DFT results

PBEsol, quasi-harmonic to first order, at constant pressure gives GaRh<sub>2</sub>NaP [I4mm] a constant-pressure heat capacity at 300 K calculated with PBEsol of 117.0 J/(mol K).

DFT (PBEsol) gives ordered CdTe<sub>0.5</sub>S<sub>0.5</sub> [P-4m2] a mean linear expansion coefficient α at 300 K of 4.926 ×10⁻⁶ K⁻¹, a Gruneisen gamma at 300 K of 0.546, a constant-pressure heat capacity at 300 K of 47.80 J/(mol K) and a 298.15 K entropy of 84.46 J/(mol K).

PBEsol, harmonic gives NaCo(CO3)2 [R-3] a top-to-bottom frequency ratio of the lowest-lying gap in the PBEsol phonon spectrum (1 when there is no gap) of 1.42, a zero-point vibrational energy calculated with PBEsol of 107.6 meV atom⁻¹ and a vibrational entropy at 298 K (PBEsol) of 137 J/(mol K).

a learned potential, quasi-harmonic to first order, at constant pressure, on a structure that the potential relaxed and DFT didn't gives Mg3BN3 [P63/m] a heat capacity at constant pressure at 300 K by a learned potential of 111.3 J/(mol K).

r²SCAN, harmonic, at constant volume gives Th2SnH4 [I4/mcm] a molar heat capacity at constant volume at 298 K (harmonic, r²SCAN) of 105.0 J/(mol K).

DFT (PBEsol) predicts that Ag<sub>2</sub>H [P-3m1] has a wavenumber of the lowest-lying optical phonon at the Brillouin zone centre (negative if imaginary) of 68.98 cm^-1, a mean linear expansion coefficient α at 300 K of 27.66 ×10⁻⁶ K⁻¹, a basal-plane linear expansion coefficient α<sub>⊥</sub> at 300 K of 23.58 ×10⁻⁶ K⁻¹, a linear thermal expansivity along c at 300 K of 35.81 ×10⁻⁶ K⁻¹, a Gruneisen gamma at 300 K of 3.394 and a constant-pressure heat capacity at 300 K of 70.14 J/(mol K).

PBEsol, quasi-harmonic to first order, at constant pressure predicts that C40 titanium disilicide (TiSi2) has a constant-pressure heat capacity at 300 K calculated with PBEsol of 66.3 J/(mol K). In experiments on Ti0.33333Si0.66667 (alloy, Fddd), the heat capacity is 22 J/(mol K) (298.15 K, differential scanning calorimetry).

PBEsol, harmonic, at constant volume gives KMo3Te3 [P63/m] a harmonic lattice specific heat at 298 K computed with the PBEsol functional of 165.9 J/(mol K).

a learned potential, harmonic, on a structure that the potential relaxed and DFT didn't predicts that RuTcTiSb [P4/nmm] (element: Sb) has an ω<sub>upper</sub>/ω<sub>lower</sub> of the lowest phonon gap (MLIP, 1 if none) of 1, an E<sub>ZP</sub> (ML potential) of 37.3 meV atom⁻¹, a MLIP vibrational entropy S<sub>vib</sub> at 298 K of 111.6 J/(mol K), a Sb-projected average phonon frequency ⟨ω⟩ (ML potential) of 175 cm^-1 and an rms displacement of Sb along one axis at 298 K from a machine-learned potential of 0.054 Å.

DFT (PBEsol) gives TaGa3 [I4/mmm] a wavenumber of the lowest-lying optical phonon at the Brillouin zone centre (negative if imaginary) of 84.79 cm^-1, a mean linear expansion coefficient α at 300 K of 11.52 ×10⁻⁶ K⁻¹, a basal-plane linear expansion coefficient α<sub>⊥</sub> at 300 K of 11.19 ×10⁻⁶ K⁻¹, a linear thermal expansivity along c at 300 K of 12.19 ×10⁻⁶ K⁻¹, a Gruneisen gamma at 300 K of 1.906 and a constant-pressure heat capacity at 300 K of 97.40 J/(mol K).

DFT (PBEsol) predicts that In3GaP4 [P-4m2] has a wavenumber of the lowest-lying optical phonon at the Brillouin zone centre (negative if imaginary) of 57.35 cm^-1, a mean linear expansion coefficient α at 300 K of 4.710 ×10⁻⁶ K⁻¹, a Gruneisen gamma at 300 K of 0.638, a constant-pressure heat capacity at 300 K of 180.16 J/(mol K) and a 298.15 K entropy of 247.20 J/(mol K).

DFT (PBEsol) predicts that LaNi2P2 [I4/mmm] has a wavenumber of the lowest-lying optical phonon at the Brillouin zone centre (negative if imaginary) of 100.8 cm^-1, a mean linear expansion coefficient α at 300 K of 13.94 ×10⁻⁶ K⁻¹, a Gruneisen gamma at 300 K of 2.238, a constant-pressure heat capacity at 300 K of 118.75 J/(mol K) and a 298.15 K entropy of 149.75 J/(mol K).

DFT (PBEsol) predicts that hcp hafnium (Hf) [P6<sub>3</sub>/mmc] has a wavenumber of the lowest-lying optical phonon at the Brillouin zone centre (negative if imaginary) of 79.79 cm^-1, a mean linear expansion coefficient α at 300 K of 6.388 ×10⁻⁶ K⁻¹, a Gruneisen gamma at 300 K of 1.145, a constant-pressure heat capacity at 300 K of 25.18 J/(mol K) and a 298.15 K entropy of 44.94 J/(mol K). As measured, Hf (P63/mmc) has a linear thermal expansion coefficient of 5.9 10⁻⁶/K (hcp, 273 to 1273 K), a Grüneisen parameter of 0.98, a heat capacity of 26.1 J/(mol K) (hcp, 293 K) and a standard entropy of 43.6 J/(mol K) (298.15 K, evaluated compilation).

PET-OMAD-S (machine-learned potential) predicts that Al<sub>2</sub>ScN<sub>3</sub> [P3m1] has a 298.15 K entropy of 76.32 J/(mol K).

DFT (PBEsol) predicts that WNbC [P4/nmm] has a wavenumber of the lowest-lying optical phonon at the Brillouin zone centre (negative if imaginary) of 109.2 cm^-1, a mean linear expansion coefficient α at 300 K of 4.678 ×10⁻⁶ K⁻¹, a Gruneisen gamma at 300 K of 1.581, a constant-pressure heat capacity at 300 K of 61.26 J/(mol K) and a 298.15 K entropy of 69.27 J/(mol K).

DFT-LDA gives NaAgCl2 [P4/mmm] a mean linear expansion coefficient α at 300 K of 26.53 ×10⁻⁶ K⁻¹, a Gruneisen gamma at 300 K of 1.992, a constant-pressure heat capacity at 300 K of 100.28 J/(mol K) and a 298.15 K entropy of 158.48 J/(mol K).

a learned potential, quasi-harmonic to first order, at constant pressure, on a structure that the potential relaxed and DFT didn't predicts that HgHo [Pm-3m] has a heat capacity at constant pressure at 300 K by a learned potential of 50.2 J/(mol K).

DFT (PBEsol) gives Mg<sub>2</sub>BaAs<sub>2</sub> [C2/m] a mean linear expansion coefficient α at 300 K of 12.62 ×10⁻⁶ K⁻¹, a Gruneisen gamma at 300 K of 1.257, a constant-pressure heat capacity at 300 K of 119.20 J/(mol K) and a 298.15 K entropy of 172.60 J/(mol K).

a learned potential, harmonic, at constant volume, on a structure that the potential relaxed and DFT didn't gives Pt2BiSb [P-6m2] a lattice specific heat C<sub>v</sub> at 298 K (harmonic phonons, ML potential) of 97.6 J/(mol K).

PET-MAD, harmonic, at constant volume, on a structure that the potential relaxed and DFT didn't gives RhTcGeAs [P2<sub>1</sub>/m] a lattice specific heat C<sub>v</sub> at 298 K (harmonic phonons, ML potential) of 93.2 J/(mol K).

a learned potential, quasi-harmonic to first order, at constant pressure, on a structure that the potential relaxed and DFT didn't predicts that MgPd<sub>6</sub>BBi [P4<sub>2</sub>/mmc] has a heat capacity at constant pressure at 300 K by a learned potential of 212.4 J/(mol K).

DFT (PBEsol) gives WTiN<sub>2</sub> [P-6m2] a 298.15 K entropy of 57.80 J/(mol K).

PET-OMAD-S (machine-learned potential) gives AgAl<sub>3</sub> [Pm-3m] a mean linear expansion coefficient α at 300 K of 18.45 ×10⁻⁶ K⁻¹, a Gruneisen gamma at 300 K of 2.110, a constant-pressure heat capacity at 300 K of 97.16 J/(mol K) and a 298.15 K entropy of 137.88 J/(mol K).

PBEsol, harmonic predicts that MoCoMg<sub>2</sub>O<sub>6</sub> [R3] has a top-to-bottom frequency ratio of the lowest-lying gap in the PBEsol phonon spectrum (1 when there is no gap) of 1.03, a zero-point vibrational energy calculated with PBEsol of 65.8 meV atom⁻¹ and a vibrational entropy at 298 K (PBEsol) of 179 J/(mol K).

DFT (PBEsol) predicts that SnAg<sub>3</sub> [Pm-3m] (remark: doubtful) has a 298.15 K entropy of 184.68 J/(mol K). As measured, SnAg3 (Pmmn) has a standard entropy of 187.5 J/(mol K) (298.15 K, solid-state EMF at 327-427 K).

DFT (PBEsol) predicts that Bi<sub>3</sub>Sc<sub>4</sub>Sb [Pm-3m] has a constant-pressure heat capacity at 300 K of 194.40 J/(mol K) and a 298.15 K entropy of 310.40 J/(mol K).

a learned potential, harmonic, at constant volume, on a structure that the potential relaxed and DFT didn't gives Au<sub>4</sub>BaK [P6/mmm] (element: Au) a lattice specific heat C<sub>v</sub> at 298 K (harmonic phonons, ML potential) of 147.6 J/(mol K).

a learned potential, harmonic, at constant volume, on a structure that the potential relaxed and DFT didn't gives WHfLi<sub>2</sub>O<sub>6</sub> [R3] a lattice specific heat C<sub>v</sub> at 298 K (harmonic phonons, ML potential) of 187 J/(mol K).

PET-OMat, harmonic, at constant volume, on a structure that the potential relaxed and DFT didn't predicts that Sm3Hg5 [Cmcm] has a lattice specific heat C<sub>v</sub> at 298 K (harmonic phonons, ML potential) of 197.6 J/(mol K).

PBEsol, quasi-harmonic to first order, at constant pressure predicts that Cd<sub>2</sub>SrSi<sub>2</sub> [I4/mmm] has a constant-pressure heat capacity at 300 K calculated with PBEsol of 122.0 J/(mol K).

PBEsol, harmonic gives zircon-type ScVO4 [I41/amd] a top-to-bottom frequency ratio of the lowest-lying gap in the PBEsol phonon spectrum (1 when there is no gap) of 1.55, a zero-point vibrational energy calculated with PBEsol of 72.9 meV atom⁻¹, a vibrational entropy at 298 K (PBEsol) of 113.4 J/(mol K) and a harmonic lattice specific heat at 298 K computed with the PBEsol functional of 110.4 J/(mol K).

a learned potential, harmonic, on a structure that the potential relaxed and DFT didn't predicts that Ca4Ga3Al3O12Te [P-43n] has an ω<sub>upper</sub>/ω<sub>lower</sub> of the lowest phonon gap (MLIP, 1 if none) of 1.05, an E<sub>ZP</sub> (ML potential) of 71.5 meV atom⁻¹ and a MLIP vibrational entropy S<sub>vib</sub> at 298 K of 481 J/(mol K).